1. AlB2-type vanadium diboride, uniaxial strain ε = -0.75% along [11-20]: PET-OMAD-S (machine-learned potential) (remark: without LO-TO splitting) ω$_{max}$(Γ) 947 1/cm
2. double perovskite LuSr$_2$SbO$_6$ in P2$_1$/c: HSE volume per atom 13.7 Å³/atom
3. monoclinic Sn$_{17}$In$_2$ in C2: r²SCAN calculated min. direct gap 0.77 eV
4. tetragonal PtPd$_5$Gd$_2$ in P4/mmm: r²SCAN maximum local magnetic moment 7.02 Bohr magnetons, magnetization 0.00 T, magnitude of the spin polarization at the Fermi level 0.0 %
5. tetragonal MgBa$_2$F$_6$ in I4/mmm: r2SCAN+rVV10 (remark: without LO-TO splitting) ω$_{max}$(Γ) 561 1/cm
6. rock-salt SrS in Fm-3m: GGA-PBE bulk modulus B 49 GPa [experimental value: bulk modulus = 58 GPa (powder)]
7. Ti2P3 in P21/m: a learned potential, on a structure that the potential relaxed and DFT didn't equilibrium volume V$_0$ from ML force field relaxation only (no DFT relaxation) 14.61 Å³/atom, formation energy from a machine-learning potential on its own relaxed structure without DFT relaxation -0.846 eV per atom, ΔE$_{MLIP}$ vs. competing phases (MLIP-relaxed, not DFT-relaxed) 150 meV/atom
8. monoclinic Bi$_4$RuBr$_2$ in C2/m: HSE calculated min. direct gap 1.01 eV